Formula  Symmetry  System  Theory  Remark  Result  lab value
Ca2FeGaO5  Pnma  -  r²SCAN+U  -  √⟨u²⟩ per Cartesian component for Ca at 298 K 0.087 Å; √⟨u²⟩ per Cartesian component for Fe at 298 K 0.072 Å; √⟨u²⟩ per Cartesian component for Ga at 298 K 0.068 Å; √⟨u²⟩ per Cartesian component for O at 298 K 0.086 Å  -
tetragonal AuPt4Hf5  P4/mmm, No. 123  -  r²SCAN  -  ΔHf -0.90 eV/atom  -
monoclinic YLiO2  -  at 300 K  r²SCAN  -  lattice contribution to the thermal conductivity 7.1 W/(m·K); kL (no isotope scattering) 7.1 W/(m·K); phonon thermal conductivity for a grain size of 100 nm 4.9 W/(m·K); phonon thermal diffusivity 2.8 mm²/s; volumetric heat capacity at constant volume 2.51 MJ/(m³ K); heat-capacity-weighted anharmonic linewidth-to-frequency ratio in percent 2.1  -
cubic TiZrBa2O6  Fm-3m, No. 225  -  GW (G0W0 from r²SCAN)  -  calculated minimum direct energy gap 4.16 eV; quasiparticle renormalization factor Z at the VBM 0.75; quasi-particle pole strength at the conduction band bottom 0.77; bandgap calculated with spin–orbit coupling (SOC) 4.14 eV; calculated Eg^dir (with SOC) 4.14 eV  TiZrBa2O6 (alloy, Pm-3m): band gap = 3.3 eV (diffuse reflectance)
tetragonal PdBa4P2  I-42d, No. 122  -  HSE  -  calculated E_gap 0.99 eV  -
RuPt5  P4/mmm  (110) surface, 3.9 Å film  r²SCAN  doubtful  near-Fermi-level density of states (DOS, window half-width ≈ 0.2 eV) 1.365 states/eV per atom  -
cubic InZnCuRh  F-43m, No. 216  -  r²SCAN  -  Rh 4d partial density of states at the Fermi level per eV per Rh atom 0.65; Cu 3d partial density of states at the Fermi level per eV per Cu atom 0.099; Zn 3d partial density of states at the Fermi level per eV per Zn atom 0.010; In 5s partial density of states at the Fermi level per eV per In atom 0.062; In 5p partial density of states at the Fermi level per eV per In atom 0.44  -
HgRh2S4  Fd-3m  -  r²SCAN  -  main component Vzz of the EFG tensor at Hg 0.00 ×10²¹ V/m²; main component Vzz of the EFG tensor at Rh -3.20 ×10²¹ V/m²; asymmetry parameter of the electric field gradient at Rh 0.00; main component Vzz of the EFG tensor at S 2.49 ×10²¹ V/m²; asymmetry parameter of the electric field gradient at S 0.00; unsigned quadrupole coupling constant (QCC) of S 4.17 MHz  -
hexagonal WP  P63/mmc, No. 194  (20-23) slab  r²SCAN  -  vacuum work function 4.52 eV  -
tetragonal Al4GaIrY  P4/mmm, No. 123  -  r²SCAN  -  average QTAIM atomic volume of Y 15.3 Å^3; average QTAIM atomic volume of Ir 42.0 Å^3; average QTAIM atomic volume of Ga 24.0 Å^3; average QTAIM atomic volume of Al 11.2 Å^3  -
triclinic C8H7CoNO5  P-1, No. 2  -  r²SCAN+rVV10  -  layer thickness d (between outermost atomic centres) 5.30 Å; interlayer spacing in the crystal 4.65 Å; shortest interatomic distance between layers 1.76 Å  -
orthorhombic CdMg2CaO4  Cmmm, No. 65  -  PBEsol+D3  doubtful: it includes the strain energy of another functional's geometry  E_mix (ref. Mg3CdO4 and Ca3CdO4, both Cmmm) 92.80 meV atom⁻¹  -
tetragonal NiCoScB2  I-4m2, No. 119  -  r²SCAN  -  ΔHf -0.60 eV/atom  -
monoclinic VTa2C2  C2/m, No. 12  -  r²SCAN  -  average QTAIM atomic volume of Ta 13.3 Å^3; average QTAIM atomic volume of V 11.2 Å^3; average QTAIM atomic volume of C 11.2 Å^3  -
MgSn2O3  C2/m  -3% biaxial strain in the (001) plane  r²SCAN+D3(BJ)  -  harmonic average of the effective mass of holes over crystal directions 0.823 m₀; energy difference ΔE with respect to the unstrained lattice 17.59 meV atom⁻¹; average in-plane stress (tensile positive) -5.792 GPa  -
trigonal CdLiNaO2  P3m1, No. 156  -  MACE-MPA-0 (machine-learned potential)  -  ΔHf -1.45 eV/atom  -
Y2MgSe4  Fd-3m  at 600 K  r²SCAN+rVV10  -  phonon frequency below which 50% of the heat is carried for a grain size of 100 nm 46 cm⁻¹; phonon frequency below which 90% of the heat is carried for a grain size of 100 nm 136 cm⁻¹  -
LaPa3N6  P21/m  -  r²SCAN shifted to the HSE06 gap  -  calculated onset–gap separation (E_onset − E_gap) 0.40 eV; direct-transition absorption onset at α = 10 × 10⁴ cm⁻¹ 2.97 eV; 589 nm absorption coefficient due to k-conserving transitions 0.30 per μm; η_max of an ideal 0.5 μm thick solar cell (direct transitions only) 13.6 %  -
triclinic C8H5ClN2O6  P-1, No. 2  -  HSE  -  calculated minimum direct energy gap 3.88 eV; bandgap calculated with spin–orbit coupling (SOC) 3.87 eV  -
La2SiO4(CO3)  P-1  -  r²SCAN  -  shortest C–O distance 1.28 Å; shortest Si–O distance 1.62 Å; shortest La–O distance 2.45 Å  -
orthorhombic AlBS3  Cmc21, No. 36  at 300 K  r²SCAN+rVV10  -  phonon frequency below which 50% of the heat is carried for a grain size of 100 nm 119 cm⁻¹; phonon frequency below which 90% of the heat is carried for a grain size of 100 nm 258 cm⁻¹  -
tetragonal GaTlGeSiO6  I41/a, No. 88  -  r²SCAN  -  bulk modulus K 49 GPa  -
monoclinic NbAlBa4O8  P21/c, No. 14  -  r²SCAN shifted to the HSE06 gap  -  refractive index n (λ → ∞) 1.94; ion-clamped dielectric constant 3.76; optical constant n at 589 nm 1.98; double refraction at long wavelengths 0.025; optical birefringence at 589 nm 0.027; V-number 35  -
Hf2Y2O7 pyrochlore  -  -  r²SCAN, of the electrons alone, at long wavelengths  -  index of refraction 2.049; birefringence δ 0.000  -